Calculated properties

- BaAgSn (No. 194): r2SCAN+rVV10 computed band gap 0.00 eV
- Y3Mn4ZnGa (No. 12): r2SCAN+rVV10 density of states at the Fermi level 0.73 per eV per atom
- RbIrPbH6 (No. 186): r2SCAN density 6.34 g cm⁻³, energy relative to the most stable decomposition products -5 meV atom⁻¹, cohesive energy of the solid 2.95 eV per atom
- rock-salt sodium iodide: PBE V/N 34.9 Å³ per atom [observed: volume 33.90 Å³/atom (diffraction)]
- Rb2(NO2)Br (No. 38): r2SCAN+rVV10 V/N 22.9 Å³ per atom
- LaIr4B4 (P42/n): PBE density 13.25 g cm⁻³, cohesive energy of the solid 7.08 eV per atom, density of states at the Fermi level 0.27 per eV per atom
- WMoN (No. 160), at the lattice parameters of TaMoN: PBEsol min. optical phonon freq. at Γ (imag. as negative) 103.1 1/cm, phonon-limited basal-plane resistivity at 300 K 36.62 μΩ-cm, c-axis resistivity due to electron-phonon scattering at 300 K 56.33 μΩ-cm, λe-ph 0.777, 300 K electron mean free path 2.846 nm
- Bi3SbTe6 (Cm), sheet, 2 layers: PBE+D3(BJ) cleavage energy 0.46 J/m2
- GaBAs2 (No. 166): PBEsol bulk modulus K 86 GPa
- AlCoCu2 (No. 99): MACE-MPA-0 (machine-learned potential) E_form -0.15 eV per atom
- MnSiB (No. 62), compare: mixture: BEEF-vdW against the same mixture reaction energy for formation from competing phases with the BEEF-vdW functional 49 meV atom⁻¹
- Mg2Ti2NbN5 (I41/a), no spin: r2SCAN bulk modulus K 238 GPa